Simulation summary

[hybrid DFT (HSE06)] KThNbO5 (P4/nmm): calculated band gap = 5.78 eV
[DFT (r2SCAN)] Co3Si7 (Im-3m), no spin: calculated band gap = 0.28 eV
[DFT (PBEsol)] C4PbSi3 (P3m1, #156): calculated band gap = 0.41 eV
[DFT (r2SCAN)] H9Li3Rh2 (P-3m1, #164): calculated band gap = 1.89 eV
[HSE06@PBE] Cd2PbS3 (I-4m2): calculated band gap = 1.94 eV
[hybrid DFT (HSE06)] AlBN2 (P-4m2, #115), -1% biaxial strain in the (110) plane: calculated band gap = 4.31 eV
[hybrid DFT (HSE06)] SrO2 (Pnma): calculated band gap = 4.48 eV
[hybrid DFT (HSE06)] cubic titanium disulfide: calculated band gap = 0.25 eV; vs expt.: TiS2 (C6 (CdI2 type), P-3m1): optical gap = 0.7 eV (298 K, near-stoichiometric, slightly Ti-rich)
[WC] germanium dioxide (P63/mmc, #194): calculated band gap = 2.06 eV; vs expt.: GeO2 (rutile, P42/mnm): band gap = 4.68 eV
[hybrid DFT (HSE06)] lutetium molybdate (Pbcn, #60): calculated band gap = 5.49 eV
[DFT (PBEsol)] rubidium fluoride (Fm-3m, #225), on the lattice of CsF: calculated band gap = 4.97 eV; vs expt.: unstrained RbF (NaCl structure, Fm-3m): band gap = 10.3 eV
[hybrid DFT (HSE06)] RbAuBr2 (I4/mcm): calculated band gap = 3.73 eV
[HSE06+D3] ISW (F-43m, #216): calculated band gap = 2.14 eV
[DFT (r2SCAN)] CuGaPoTe3Zn2 (Pmn21, #31): calculated band gap = 0.87 eV
[DFT (PBEsol)] ordered Sn0.5Si0.5O2 (I-4, #82): calculated band gap = 3.25 eV
[hybrid DFT (HSE06)] lithium hafnate (C2/c, #15): calculated band gap = 6.06 eV
[LDA (VWN)] AgCl2F2In (P4mm, #99), at 2 GPa: calculated band gap = 0.00 eV
[DFT (r2SCAN)] MgBr2O4 (P21/c): calculated band gap = 2.25 eV
[r²SCAN+rVV10] Br5MnTl3 (C2/c, #15): calculated band gap = 2.40 eV
[DD-r²SCANH with spin-orbit coupling] cesium silver antimony chloride double perovskite (Fm-3m, #225): calculated band gap = 3.00 eV
[DFT (r2SCAN)] Hf2N2S (P63/mmc, #194): calculated band gap = 1.21 eV
[optB88-vdW] ordered Mg0.5Zn0.5SiO3 (Cm, #8), -1% uniaxial strain along [010]: calculated band gap = 3.81 eV
[hybrid DFT (HSE06)] Rb4HfS4 (I-42m): calculated band gap = 3.31 eV
[DFT (PBE)] CsPb4Rh4 (I4/m, #87): calculated band gap = 0.00 eV
[HSE06@PBE] yttrium orthoaluminate, thin (11-20)-oriented layer, about 11 Å thick, with Se for the outermost O: calculated band gap = 3.89 eV
[DD-r²SCANH with spin-orbit coupling] AgF4Sb (C2221, #20): calculated band gap = 6.60 eV
[DFT (PBE)] α-calcium pentafluoroaluminate: calculated band gap = 7.17 eV
[DFT (r2SCAN)] AcPt2Sn2 (C2/m, #12), no spin: calculated band gap = 0.00 eV
[r²SCANh] w-indium nitride, -1.5% biaxial strain in the (0001) plane: calculated band gap = 0.69 eV; vs expt.: unstrained InN (wurtzite, P63mc): band gap = 0.7 eV (298 K, approximate)
[hybrid DFT (HSE06)] ordered CsBr2.25Cl0.75 (R3m, #160): calculated band gap = 3.20 eV
[r²SCANh] LiLuMo2O8 (I-4, #82): calculated band gap = 4.28 eV; vs expt.: LiLuMo2O8 (scheelite-type, I41/a): band gap = 3.58 eV
[optB88-vdW] zinc-blende mercury telluride, at 4 GPa: calculated band gap = 0.00 eV; vs expt.: HgTe (F-43m) at ambient pressure: band gap = 0 eV (a semimetal, at an unstated temperature)